- InB3AsSb3 (P3m1, trigonal): vdW-DF-C09 near-Fermi-level density of states (DOS, window half-width ≈ 0.2 eV) 0.265 states/eV per atom
- praseodymium monosilicide (Pnma, orthorhombic): r2SCAN ΔH_f -0.8 eV/atom
- K3PrTb2Te6 (C2/m, monoclinic): r2SCAN+rVV10 E(VB) − E(VB−1) 0.00 eV
- Ni3Ir3B5 (Cmcm, orthorhombic): r2SCAN density ρ 12.72 g/cm³, energy relative to the most stable decomposition products 113 meV per atom, energy of cohesion 6.18 eV/atom, total density of states (TDOS) at E_F 0.36 per eV per atom
- NbVN2 (P-6m2): r2SCAN near-Fermi-level density of states (DOS, window half-width ≈ 0.4 eV) 0.316 states/eV per atom
- Bi6CrO12 (R-3, rhombohedral): r2SCAN + SOC spin splitting of the valence band 0.00 meV, VB spin-splitting coefficient α 0.00 eV Å, conduction-band spin splitting 0.00 meV, CB spin-splitting coefficient α 0.00 eV Å
- Cs3CoCl5 (I4/mcm, tetragonal): r2SCAN+U+rVV10 and HSE06 wavenumber of the most intense infrared band 313 cm^-1, intensity of the strongest IR band 250 km/mol, total integrated IR intensity 815 km/mol, max. polar LO freq. 332 cm^-1
- Pb3SeTe2 (Immm, orthorhombic): rSCAN (remark: doubtful: it includes the strain energy of another functional's geometry) ΔH_f -0.5 eV/atom
- Ag5OF4 (I4/m): HSE06 calculated band gap 0.0 eV
- amorphous indium-gallium-zinc-oxygen (14.3 at.% In, 14.3 at.% Ga, 14.3 at.% Zn and 57.1 at.% O), platinum on the indium site, mean value for the sites sampled: HSE06 (remark: this method missed its lab check; a learned potential made the glass; only 2 of 6 sites gave a value) ε_vert(-2→-3) − E_VBM 3.80 eV, vertical charge transition level below the CBM, charge -2 to -3 -1.03 eV
- Ca3NiMnO6 (R-3c, rhombohedral): HSE06 (remark: not the ground state) max. atomic spin moment m_s 2.903 μB [observed: ordered moment 2.2 μB (for Mn, neutron powder diffraction)]
- Pd2Al (Pnma, orthorhombic), T = 600 K: r2SCAN median heat-carrier MFP 7.8 nm, median phonon group velocity (heat-carrying modes) 2.3 km s⁻¹, median relaxation time of heat-carrying phonons 2.6 ps
- ZnSb2 (P21/c, monoclinic): HSE06 + SOC intrinsic σ/τ along the most conductive axis at 600 K 0.0051 ×10¹⁸ per Ω m s, intrinsic σ/τ along the most conductive axis at 900 K 0.14 ×10¹⁸ per Ω m s, undoped σ/τ along the second-best conducting axis at 600 K 0.0015 ×10¹⁸ per Ω m s, undoped σ/τ along the second-best conducting axis at 900 K 0.036 ×10¹⁸ per Ω m s, undoped σ/τ along the least conducting axis at 600 K 0.00052 ×10¹⁸ per Ω m s, undoped σ/τ along the least conducting axis at 900 K 0.013 ×10¹⁸ per Ω m s
- TaPt3Zn2 (P4/mmm, tetragonal): r2SCAN 5d-projected local density of states at the Fermi level per eV per tantalum atom 0.80, 5d-projected local density of states at the Fermi level per eV per platinum atom 0.21, 3d-projected local density of states at the Fermi level per eV per zinc atom 0.008
- YFe2Al2B (P4/mmm, tetragonal): r2SCAN DOS(E_F) 0.49 per eV per atom
- TiNiCo5 (P4/mmm): PBEsol volume 12 A^3/atom
- La2MnCuAs2O2 (P-4m2, tetragonal): r2SCAN 5d-projected local density of states at the Fermi level per eV per lanthanum atom 0.072, 4f-projected local density of states at the Fermi level per eV per lanthanum atom 0.030, 3d-projected local density of states at the Fermi level per eV per manganese atom 0.25, 3d-projected local density of states at the Fermi level per eV per copper atom 0.19, 4s-projected local density of states at the Fermi level per eV per arsenic atom 0.011, 4p-projected local density of states at the Fermi level per eV per arsenic atom 0.52
- Zn3WN4 (Pmn21), Cu on Zn's site: r2SCAN, against HSE06's band edges acceptor ionization energy ΔE_A from the valence band edge 1.55 eV, ionization energy of the deepest defect level, measured from the nearer band edge 1.55 eV
- strontium monoaluminate (P63, hexagonal), electrons as charge carriers: HSE06 + SOC thermopower S with 1e+18 carriers/cm³ at 900 K -527 uV/K, thermopower S with 1e+19 carriers/cm³ at 900 K -331 uV/K, thermopower S with 1e+20 carriers/cm³ at 900 K -150 uV/K
- film of LaOF(100) on Si2CN4(100): r2SCAN+rVV10 ideal work of separation (W_sep) 1.61 J/m², shortest interatomic distance across the interface 1.62 Å, interfacial dipole shift -2.58 eV
- anti-K2NiF4-type Sr4Sb2O: HSE06 with spin-orbit coupling calculated band gap 1.4 eV
- Ba3MnThS6 (R-3c, rhombohedral): r2SCAN+rVV10 E_above_hull 1 meV per atom, energy of cohesion 5.40 eV/atom, density ρ 5.07 g/cm³, formation enthalpy with spin-orbit coupling -2.219 eV/atom
- Zr2BSe (R-3m, rhombohedral), spin-orbit: if heavy: isotropic Eliashberg theory in r2SCAN isotropic Eliashberg T_c (r2SCAN, SOC-corrected where applicable) 0.2 K
- KMgAsO4 (I-4, tetragonal): TM m_e* 0.50 m0